Calculated properties

When Al at the Mg position (Al_Mg) in magnesium beryllium selenide (MgBeSe2) (space group I-42d) (at the chemical potential limit most favorable to the defect) is calculated with r2SCAN with HSE06 band edges (remark: further charges may be stable), the formation energy with Fermi level at valence band top (charge +1) is -1.89 eV and the formation energy with Fermi level at valence band top (charge -1) is 5.08 eV.
When a native Ga interstitial (Ga_i) in barium gallium oxide (Ba4Ga2O7) (space group P2_1/c) (at the chemical potential limit most favorable to the defect) is calculated with r2SCAN with HSE06 band edges, the formation energy with Fermi level at valence band top (charge +3) is -5.79 eV, the formation energy with Fermi level at valence band top (charge 0) is 3.78 eV, the formation energy with Fermi level at valence band top (charge -1) is 7.25 eV and the formation energy with Fermi level at valence band top (charge -2) is 11.25 eV.
When Co(VO)2(PO4)2·4H2O (space group P-1) is calculated with HSE, the sizes of the largest moments within atomic spheres (Co) is 2.64 μB and the sizes of the largest moments within atomic spheres (V) is 0.72 μB.
When Ag8GaAl4 (space group Amm2) is calculated with r²SCAN, the elastic constant (C44) is 27.8 GPa, the elastic constant (C55) is 35.1 GPa and the elastic constant (C66) is 39.3 GPa.
We ran r2SCAN+rVV10 on Sn–In–Ga–O glass (17.5 at.% Sn, 10.9 at.% In, 8 at.% Ga and 63.5 at.% O) (remark: a learned potential made the glass) and found that its Cahill-Pohl minimum thermal conductivity at 300 K is 0.93 W/(m K), its Cahill-Pohl minimum thermal conductivity at high temperature is 1.0 W/(m K), its longitudinal speed of sound is 5.05 km/s and its transverse speed of sound is 2.57 km/s.
When indium fluoride (In2F3) (space group P2_1/c) is calculated with r²SCAN, the net magnetic moment is 0.00 μB per atom.
When the Ba-Sr-Ag-Bi compound BaSrAg2Bi2 (space group P-3m1) is calculated with r2SCAN+rVV10, the sunlight absorbed by an opaque piece is 55 %, the daylight through a 10 nm film is 19 %, the width of hyperbolic range is 0.00 eV and the mean interband ε2 from 800 to 2500 nm is 6.1.
When reedmergnerite (BNaO8Si3) is calculated with r2SCAN+D4, the lattice constant a is 6.801 Å, the lattice constant b is 7.163 Å, the lattice constant c is 7.416 Å, the cell angle α is 115.62 degrees, the cell angle β is 100.59 degrees and the cell angle γ is 106.98 degrees. When it is measured, a = 7.839, b = 12.373, c = 6.807 Å (triclinic feldspar, B ordered in T1o, single crystal, 300 K, C-1 setting, single-crystal X-ray diffraction, on the paper's own axes).